DFT results

We ran HSE06 on Ga4GeSiS4 [R3m] and found that its calculated bandgap energy is 1.32 eV. We ran r²SCAN on orthorhombic RhIrO4 [Cmmm, No. 65] and found that its calculated bandgap energy is 0.00 eV. We ran HSE06 on rhombohedral LiLuSe2 [R-3m, No. 166] and found that its calculated bandgap energy is 2.53 eV. When unstrained TiRu (B2, Pm-3m) is measured, the band gap is 0 eV (a metal, no gap). When B2 TiRu (ε_biax = +1% in the (001) plane) is calculated with PBE+rVV10L, the calculated bandgap energy is 0.00 eV. We ran HSE06 on monoclinic Ag2GaSe2I [Cc, No. 9] and found that its calculated bandgap energy is 1.89 eV. We ran HSE06 on orthorhombic NaAuSe [Cmcm, No. 63] and found that its calculated bandgap energy is 2.62 eV. We ran HSE06 on orthorhombic PbHg(SCN)4 [I222, No. 23] and found that its calculated bandgap energy is 3.30 eV. When orthorhombic CsBi2F7 [Cmm2, No. 35] is calculated with DD-RSH-CAM with spin-orbit coupling, the calculated bandgap energy is 6.85 eV. We ran HSE06 on tetragonal Th2COCl2 [P-4m2, No. 115] and found that its calculated bandgap energy is 1.76 eV. When rhombohedral Gd2Al3Si [R-3m, No. 166] is calculated with r²SCAN, the calculated bandgap energy is 0.00 eV. Measurements on MgZn2O3 (alloy, P63mc) find a band gap of 3.99 eV (film, optical transmission). When trigonal MgZn2O3 [P3m1, No. 156] (ε_biax = +1.5% in the (0001) plane, all other strains zero) is calculated with HSE06@PBE, the calculated bandgap energy is 2.86 eV. We ran HSE06@PBE on tetragonal CdZn2Se3 [I-4m2, No. 119] and found that its calculated bandgap energy is 1.91 eV. We ran r2SCAN+rVV10 on Hf2CoIrBi2 [I-42d] and found that its calculated bandgap energy is 0.62 eV. When KAlTe2 [I4/mcm] is calculated with GW (G₀W₀@r2SCAN), the calculated bandgap energy is 3.14 eV. We ran r2SCAN+D4 on monoclinic TaNbO5 [Cm, No. 8] and found that its calculated bandgap energy is 2.65 eV. We ran HSE06 on K2PtC2 [P-3m1] and found that its calculated bandgap energy is 1.64 eV. We ran r2SCAN+rVV10 on monoclinic Pb2O(SeO3) [C2/m, No. 12] and found that its calculated bandgap energy is 2.99 eV. In experiments on Lu (P63/mmc), the band gap is 0 eV (a metal, no gap). We ran optB88-vdW on hcp Lu and found that its calculated bandgap energy is 0.00 eV. When trigonal Mo2NbCN2 [P3m1, No. 156] is calculated with optB86b-vdW, the calculated bandgap energy is 0.00 eV. When hexagonal KZnSb [P-6m2, No. 187] (ε_biax = +4.5% in the (0001) plane, all other strains zero) is calculated with PBE0, the calculated bandgap energy is 1.44 eV. In the lab, InGaP2 (R3m) shows a band gap of 1.85 eV (CuPt-ordered, 298 K, ordered alloy, smallest gap observed). We ran HSE06@PBE on CuPt-ordered InGaP2 [R3m, No. 160] and found that its calculated bandgap energy is 1.45 eV. We ran HSE06 on monoclinic RbPb [C2/c, No. 15] and found that its calculated bandgap energy is 0.65 eV. We ran DD-r2SCANH with spin-orbit coupling on monoclinic Li4SbS2Br3 [P2_1/m, No. 11] and found that its calculated bandgap energy is 3.00 eV. When a (10-10) film of Al6C3SeS2 (about 10 Å thick ({11-20} on the underlying hexagonal axes), with Sc for the outermost Al) is calculated with SCAN, the calculated bandgap energy is 1.81 eV.